BaSrCaMoO6 [F-43m] was studied in r²SCAN, where its ρ equals 5.27 g/cc.
Within r²SCAN, MgNi7B3 [I41/amd] (remark: metallic, and in good metals electrons carry most of the heat) is found to have a K/G of 2.55, a longitudinal sound velocity vL of 6.74 km s⁻¹, a shear sound velocity of 3.42 km s⁻¹, a mean sound speed of 3.84 km s⁻¹, a ΘD of 538 K and a κ_min of 1.7 W/m·K.
Within r²SCAN, MnIr6AlB [F-43m] is found to have a ρ of 16.94 g/cc, a decomposition energy (negative if stable) of 84 meV atom⁻¹, a cohesive energy of the solid of 6.54 eV/atom and a density of states at the Fermi level of 0.53 per eV per atom.
Within r²SCAN, CuSc2SbO6 [R3] is found to have a calculated electronic band gap of 1.15 eV.
Within r2SCAN+SOC, hole-type charge carriers in Sb4O5Cl2 [P21/c] is found to have a maximum S²σ/τ at 300 K for abs(S) ≥ 100 μV/K of 3.2 ×10¹⁰ W/(m K² s).
Within r2SCAN+U, CaNi2O4 [C2/m] is found to have a Curie temperature TC of 27 K, a mean-field ordering temperature of 37 K, a θCW of 37 K, a spin-wave bandwidth of 33 meV, a spin-wave stiffness constant D of 48 meV Å² and a magnetic exchange stiffness (Aex) of 0.49 pJ/m.
R-3m RbSmS2(10-14) on P3121 Te(10-10) was studied in r2SCAN+rVV10, where its separation work equals 0.36 J m⁻², its shortest nearest-neighbor distance across the interface equals 3.09 Å and its interface dipole Δ equals -0.65 eV.
Si2Te3 [P-31m] was studied in HSE, where its calculated electronic band gap equals 0.00 eV. Experimentally, Si2Te3 (P-31c) has a band gap of 2.2 eV.
Sr11(CN2)2N6 [P42/mnm] was studied in r²SCAN, where its Vzz(C) equals -3.94 ×10²¹ V/m² and its asymmetry parameter η of the C EFG tensor equals 0.02.
Within r2SCAN+rVV10, cubic Ar (100)/cubic Ge (100) is found to have a separation work of 0.135 J m⁻², a shortest nearest-neighbor distance across the interface of 3.71 Å and an interface dipole Δ of -0.217 eV.
YMgPd5As2 [P4/mmm] was studied in r²SCAN, where its electron occupation of the 4p subshell per arsenic atom equals 3.6 and its occupied As 4p band center relative to the Fermi level equals -4.87 eV.
RuRhZnSn [F-43m] was studied in optB88-vdW, where its ΔEf equals -0.25 eV/atom.
SrBi2O6 [P-31m] ((10-10) biaxial strain, ε∥ = +4.5%, ε⊥ = 0) was studied in HSE, where its frequency of the lowest Γ-point optical mode (negative values denote imaginary frequencies) equals 66.94 cm^-1.
Within r²SCAN, LaCrFeC2 [I-4m2] is found to have a V/N of 13.0 Å^3/atom.
BaCu2BiSb [P4/nmm] was studied in r2SCAN+rVV10, where its Ba 5d projected DOS at the Fermi level (states/eV per Ba atom) equals 0.20, its Cu 3d projected DOS at the Fermi level (states/eV per Cu atom) equals 0.14, its Bi 6s projected DOS at the Fermi level (states/eV per Bi atom) equals 0.040, its Bi 6p projected DOS at the Fermi level (states/eV per Bi atom) equals 0.46, its Sb 5s projected DOS at the Fermi level (states/eV per Sb atom) equals 0.015 and its Sb 5p projected DOS at the Fermi level (states/eV per Sb atom) equals 0.46.
zinc-blende GaAs [F-43m] was studied in r2SCANh, where its V/N equals 22.6 Å^3/atom. As measured, it has a volume of 22.59 Å³/atom (diffraction).
Al in place of Si at the interface of TiSi(001) on Si(111) (1.95×10¹⁴ per cm²) was studied in HSE (remark: a nearly equal site gives another shift; an idealized interface; the same calculation in r2SCAN failed its lab check), where its change in n-type Schottky barrier height (doped − undoped) equals 0.47 eV.
Ni7IrZn4 [P-1] was studied in r²SCAN, where its Fermi-level density of states equals 0.75 per eV per atom.
Within r²SCAN, AgAlSeS [I212121] is found to have an rms displacement u_rms of Ag along [100] at T = 298 K of 0.191 Å, a square root of the b-axis mean-square displacement of Ag at 298 K of 0.155 Å, a root mean square atomic displacement (Ag, ∥ c, 298 K) of 0.185 Å, an rms displacement u_rms of Al along [100] at T = 298 K of 0.106 Å, a square root of the b-axis mean-square displacement of Al at 298 K of 0.107 Å and a root mean square atomic displacement (Al, ∥ c, 298 K) of 0.106 Å.
Within r²SCAN, Y12Co6Au [Im-3] is found to have a net magnetic moment μ of 0.04 Bohr magnetons per atom.
Ba(OH)Cl·2H2O [P4/nmm] was studied in r2SCAN+rVV10, where its shear modulus μ equals 15.7 GPa, its modulus of elasticity equals 40.5 GPa, its Poisson's ratio σ equals 0.29, its ρ equals 3.30 g/cc, its K equals 30.3 GPa and its AU equals 0.97.
Within HSE, a nearest-neighbor Ga_Mg–H_i pair in MgO is found to have a metastable E(-/2-) - E_VBM of 5.97 eV and a metastable E_CBM - E(-/2-) of 0.57 eV.
Within r2SCAN+U, BaAg2CuF6 [P21/c] is found to have a calculated electronic band gap of 2.01 eV.
CaSnO3 [Pnma] was studied in r²SCAN, where its second-order elastic constant C33 equals 265 GPa, its second-order elastic constant C44 equals 80.7 GPa and its second-order elastic constant C66 equals 99.4 GPa.